Simulation summary

[r2SCAN] Ni2La2Ge [C2/c]: formation energy from the elements = -0.5 eV/atom
[r2SCAN] Al3Ti5Zr [P63/mcm]: formation energy from the elements = -0.3 eV/atom
[r2SCAN] HfZnCa2S5 [Cmc21]: formation energy from the elements = -1.9 eV/atom
[PBEsol] Ag5Pt [P4/mmm]: formation energy from the elements = 0.0 eV/atom
[MACE-MPA-0+D3(BJ) (machine-learned potential)] YSbCu2Te4 [P2/m]: formation energy from the elements = -0.4 eV/atom
[rev-vdW-DF2] C15 Ir2Y: formation energy from the elements = -0.8 eV/atom; vs measured: formation enthalpy -178 kJ/mol, or -0.616 eV per atom (by direct-synthesis calorimetry)
[HSE06] TiV2Ru [Immm]: formation energy from the elements = -0.5 eV/atom
[r2SCAN] In3Hg2Cu3Te8 [P-4]: formation energy from the elements = -0.3 eV/atom